First-principles data

Calculations on Fr2RbBiH2F4 (I4/mmm) with r²SCAN yield a lowest zone-center optical phonon frequency (negative if imaginary) of -102.8 1/cm, an average ε∞ of 2.871, a directionally averaged long-wavelength refractive index of 1.694 and a birefringence n∥ − n⊥ relative to the optic axis of 0.215.

With PET-MAD-S 1.6 (machine-learned potential), we obtain for Ca3La3As2PS3 (Cm) a lowest zone-center optical phonon frequency (negative if imaginary) of 85.52 1/cm.

With PET-OMAD-S+D3(BJ) (machine-learned potential), we obtain for Be2Hg4TeSe5 (Cm) ((001)-plane biaxial strain: -4.5%, cell clamped out of plane) a lowest zone-center optical phonon frequency (negative if imaginary) of 16.31 1/cm.

Calculations on VMnGa (I4mm) (lattice fixed to that of VMnAl) with r²SCAN yield a lowest zone-center optical phonon frequency (negative if imaginary) of 191.3 1/cm.

Calculations on ScAsS (P4/nmm) with HSE (remark: doubtful) yield a lowest zone-center optical phonon frequency (negative if imaginary) of -314.7 1/cm.

With vdW-DF2, we obtain for SiBr4 (I-42m) (external pressure of 1 GPa) a lowest zone-center optical phonon frequency (negative if imaginary) of 50.27 1/cm.

Calculations on ordered Ga0.4Al0.6As (Cm) (-2.4% axial strain in the [100] direction) with r²SCAN yield a lowest zone-center optical phonon frequency (negative if imaginary) of 75.33 1/cm.

Calculations on Hf3VC2N2 (P4mm) with MACE-MPA-0 (machine-learned potential) yield a lowest zone-center optical phonon frequency (negative if imaginary) of 78.80 1/cm.

Calculations on ZnWO4 (P2/c) (+2% uniaxial strain along [010]) with GGA-PBEsol yield a lowest zone-center optical phonon frequency (negative if imaginary) of 83.92 1/cm.

Calculations on Sc2TiSnN (P4/mmm) with GGA-PBEsol yield a lowest zone-center optical phonon frequency (negative if imaginary) of 135.8 1/cm.

Calculations on NbZrTa2Si2 (Fmm2) with PET-MAD-S 1.6 (machine-learned potential) yield a lowest zone-center optical phonon frequency (negative if imaginary) of 115.4 1/cm.

With GGA-PBEsol, we obtain for Pt2Si (I4/mmm) (-1.2% equibiaxial strain in (100)) a lowest zone-center optical phonon frequency (negative if imaginary) of 144.9 1/cm.

With rev-vdW-DF2, we obtain for BaCaPH (P63mc) a lowest zone-center optical phonon frequency (negative if imaginary) of 60.90 1/cm.

Calculations on KRbAl2Te4 (P2/m) with r²SCAN yield a lowest zone-center optical phonon frequency (negative if imaginary) of 28.15 1/cm, an average ε∞ of 4.654 and a directionally averaged long-wavelength refractive index of 2.157.

Calculations on Al3P2As (P3m1) (external pressure of 1 GPa) with GGA-PBEsol yield a lowest zone-center optical phonon frequency (negative if imaginary) of 72.99 1/cm, an average ε∞ of 8.672, a directionally averaged long-wavelength refractive index of 2.945 and a birefringence n∥ − n⊥ relative to the optic axis of -0.001.

Calculations on TaV3Ga2C2 (P3m1) with GGA-PBEsol yield a lowest zone-center optical phonon frequency (negative if imaginary) of 87.20 1/cm, a phonon contribution to the basal-plane electrical resistivity at room temperature of 17.78 uOhm cm, a c-axis electron-phonon resistivity at room temperature of 45.59 uOhm cm, an electron-phonon coupling parameter of 0.307 and an electronic mean free path at room temperature of 6.009 nm.

With r2SCAN+D3(BJ), we obtain for FrAgCu2Se2 (C2/m) a lowest zone-center optical phonon frequency (negative if imaginary) of 46.01 1/cm, an average ε∞ of 4.990 and a directionally averaged long-wavelength refractive index of 2.234.

With PET-OMAD-S (machine-learned potential), we obtain for BaCa4Zn (P4/mmm) a lowest zone-center optical phonon frequency (negative if imaginary) of 36.44 1/cm.

With GFN1-xTB (tight binding), we obtain for In2Ga2SbN5 (R3m) a lowest zone-center optical phonon frequency (negative if imaginary) of -69.40 1/cm.

Calculations on W2SO5 (P4mm) (+1.5% biaxial strain in the (110) plane, other dimensions held) with HSE (remark: doubtful: two programs disagree under PBEsol) yield a lowest zone-center optical phonon frequency (negative if imaginary) of -135.1 1/cm.

Calculations on ZrPd3Au2 (Cmmm) with r²SCAN yield a lowest zone-center optical phonon frequency (negative if imaginary) of 81.50 1/cm.

Calculations on Zr3SeTe5 (P3m1) with r2SCAN+D3(BJ) yield a lowest zone-center optical phonon frequency (negative if imaginary) of 20.17 1/cm.

Calculations on HfSiO4 (I41/amd) (-1% axial strain in the [110] direction) with r²SCAN yield a lowest zone-center optical phonon frequency (negative if imaginary) of 141.4 1/cm, a mean κ_lat (T = 300 K) of 20.38 W m-1 K-1, a phonon thermal conductivity κph in the plane normal to c at room temperature of 19.79 W m-1 K-1, a lattice thermal conductivity κL along c at room temperature of 21.54 W m-1 K-1 and an isotropic average of the lattice thermal conductivity tensor at room temperature in the absence of isotopic disorder of 20.52 W m-1 K-1. Measurements on unstrained HfSiO4 (I41/amd) find a thermal conductivity of 11 W/(m K) (polycrystal, 295 K) and a thermal conductivity of 13.3 W/(m K) (polycrystal, 97.6% dense, 303 K, laser flash and hot disk).

With r²SCAN, we obtain for Be2Zn2Se3Te (R3m) a lowest zone-center optical phonon frequency (negative if imaginary) of 40.66 1/cm.